CdZnSe2 (Pmn21), Se on Cd's site, in the growth that favours it most; r²SCAN+rVV10 with HSE06 band edges (remark: further charges may be stable); formation energy with the Fermi level at midgap: 1.33 eV
LaMg4Zn8 (I4/mmm); r2SCAN; La-site V$_{zz}$: -4.29 ×10²¹ V/m²; La-site field-gradient asymmetry parameter: 0.00; magnitude of C$_Q$(La): 21.4 MHz; La NQR frequency ν$_{NQR}$ (highest line): 4.58 MHz; Mg-site V$_{zz}$: -0.17 ×10²¹ V/m²; Mg-site field-gradient asymmetry parameter: 0.13
potassium platinum nitride (KPtN) (P4$_2$/mmc, tetragonal); r2SCAN; cell volume per atom: 20.6 Å³ per atom
cobalt metavanadate (C2/c, monoclinic); r²SCAN+U; μ$_{0M}$: 0.29 T [experiment: CoV2O6 (P-1): saturation moment per atom = 0.3222 μB (powder, in a saturating field, 2 K, magnetisation isotherm)]
C$_6$H$_{16}$Cl$_2$N$_2$ (P2$_1$/c, monoclinic); r²SCAN+rVV10; number of 3p electrons per chlorine atom in filled states: 5.7; barycentre of the filled part of the Cl 3p band referenced to the valence band edge E$_v$: -0.42 eV
NaRh(CO3)2 (R-3); r2SCAN; band gap pressure coefficient: 9.6 meV/GPa; calculated volume deformation potential of the band gap a$_V$: -0.65 eV; calculated volume deformation potential of the minimum direct band gap: -0.93 eV; bulk modulus B: 67.5 GPa
lead cadmium selenide (Pb$_3$CdSe$_4$) (I4/mmm, tetragonal), I4/mmm atomic arrangement; HSE06 (remark: doubtful: it includes the strain energy of another functional's geometry); total-energy difference E − E(ordered P4/mmm): 4.158 meV per atom
Cd$_2$OSe (Pnma, orthorhombic); r2SCAN; fraction of incident sunlight absorbed by an opaque specimen: 77 %; visible light transmission (VLT) through a 10 nm film: 72 %; bandwidth of hyperbolic dispersion: 0.00 eV; average interband ε₂ between 800 and 2500 nm: 1.5
LiCd2GaS4 (I-42m); r²SCAN+D4; conduction-band effective mass: 0.23 m_0
magnesium mercury zinc telluride (MgHg$_2$ZnTe$_4$) (I$\bar{4}$2m, tetragonal); r²SCAN+rVV10; cell volume per atom: 32.6 Å³ per atom
lithium copper antimonide (Li$_2$CuSb) (F$\bar{4}$3m, cubic); r2SCAN (remark: signs depend on the cell's orientation); piezo constant e14: -0.61 C m⁻²
intermetallic Sc$_3$HfAu$_4$ (R$\bar{3}$m, rhombohedral); r2SCAN; ε$_2$^inter(3 eV): 7.2; ε$_2$^inter(5 eV): 7.5
Y2TiMoO8 (I-4), free holes; r²SCAN+SOC; thermopower S with 1e+18 carriers/cm³ at 900 K: 862 μV/K; thermopower S with 1e+19 carriers/cm³ at 900 K: 664 μV/K; thermopower S with 1e+20 carriers/cm³ at 900 K: 465 μV/K; thermopower S with 1e+21 carriers/cm³ at 900 K: 266 μV/K
intermetallic Y$_3$Au$_3$Bi$_4$ (I$\bar{4}$3d, cubic), yttrium vacancy (V$_{Y}$), growth conditions most conducive to defect formation; r²SCAN+rVV10 with HSE06 band edges (remark: further charges may be stable); defect formation energy at the valence band maximum (q = 0): 2.02 eV; defect formation energy at the valence band maximum (q = -1): 2.13 eV; defect formation energy at the valence band maximum (q = -2): 2.49 eV; defect formation energy at the valence band maximum (q = -3): 2.74 eV
barium platinum zirconium oxide (Ba$_2$PtZrO$_6$) (Fm$\bar{3}$m, cubic), potassium at the barium position (K$_{Ba}$), growth conditions most conducive to defect formation; r²SCAN with HSE06 band edges (remark: further charges may be stable); defect formation energy at the valence band maximum (q = -1): 1.42 eV
ferrous sulfate (Pmn2$_1$, orthorhombic), (100) face, 5.9 Å thick; HISS (remark: not the ground state; doubtful: the result may have an error that comes from the set-up or the analysis); maximum site-projected spin moment: 3.560 μB